First-principles data

Formula & Space group & Case & Functional & Remark & Result & measured \\
\hline
zinc blende CdSe & F-43m & 2 GPa & GW (G0W0 from PBE) & - & calculated E_g 1.36 eV & CdSe (zincblende, F-43m) at ambient pressure: band gap 1.71 eV \\
LaRh2B2C & I4/mmm & - & TPSS & - & D(E) averaged from about 0.2 eV below to about 0.2 eV above E_F 0.368 states/eV per atom & - \\
Be4GaAsTe4 & R3m & - & r²SCAN+rVV10 & - & net magnetic moment μ 0.00 μB/atom & - \\
NaRuTeO6 & P2/c & - & r²SCAN+rVV10 & - & net magnetic moment μ 0.33 μB/atom & - \\
alpha-Hf & - & (0001)-plane biaxial strain: -2% & GGA-PBEsol & - & lattice constant a 3.097 Å; cell length c 5.069 Å; density 14.08 g/cc; mean nearest-neighbour distance 3.097 Å; shortest bond length from Hf to its first coordination sphere 3.097 Å; distance from hafnium to the furthest atom in its first coordination sphere 3.102 Å & unstrained Hf (hcp (A3 type), P63/mmc): density 13.3 g/cm³ (293 K, X-ray density); unstrained Hf (hcp, P63/mmc): a = 3.19, c = 5.05 Å \\
ZnO & - & uniaxially strained by +1% along [0001] & PBEsol+D3 & - & mean atomic volume 11.7 Å3/atom & unstrained ZnO (P63mc): volume 11.90 Å³/atom (298 K, diffraction) \\
cubic perovskite SrFeO3 & Pm-3m & - & r²SCAN & - & density 5.66 g/cc; formation energy ΔE_cp relative to the most competing phases -24 meV/atom; cohesive energy 5.28 eV atom⁻¹; density of states at the Fermi energy 0.17 per eV per atom & density 5.488 g/cm³ (perovskite, from unit-cell volume) \\
Mg3Co2O6 & C2/m & treated as non-magnetic & r²SCAN & - & mean atomic volume 9.5 Å3/atom & - \\
RbAuSnPo3 & P4cc & - & r²SCAN+rVV10 & - & bulk modulus B_0 17 GPa & - \\
AgI & P3m1 & - & HSEsol & - & calculated minimum direct energy gap 1.41 eV; density 5.82 g/cc; formation energy ΔE_cp relative to the most competing phases 30 meV/atom & AgI (wurtzite, P63mc): band gap 2.8 eV (300 K); AgI (β): density 5.67 g/cm³ (β form or βγ mixture at ordinary temperature) \\
Li2PtH3 & Immm & - & r²SCAN & - & ΔH_f -0.49 eV atom⁻¹ & - \\
Ag2ZnGe & F-43m & - & GGA-PBEsol & - & mean atomic volume 16.7 Å3/atom & - \\
SnGe3SSe3 & R3m & point defect V_Sn (q = 0), 32-atom cell, μ_i = μ_i(pure element) & TPSS & doubtful: it includes the strain energy of another functional's geometry & E_f 0.81 eV & - \\
WHfO4 & P-421m & - & r²SCAN & - & ΔH_f -2.75 eV atom⁻¹ & - \\
ScRu2Si2 & Pbcm & no spin & r²SCAN & - & density 6.91 g/cc; cohesive energy 6.04 eV atom⁻¹; density of states at the Fermi energy 0.65 per eV per atom & - \\
Sr2GeP4 & P-4c2 & - & DD-r²SCANH with spin-orbit coupling & - & energy by which the lowest direct gap exceeds the band gap with the DD-r2SCANH functional 0.31 eV & - \\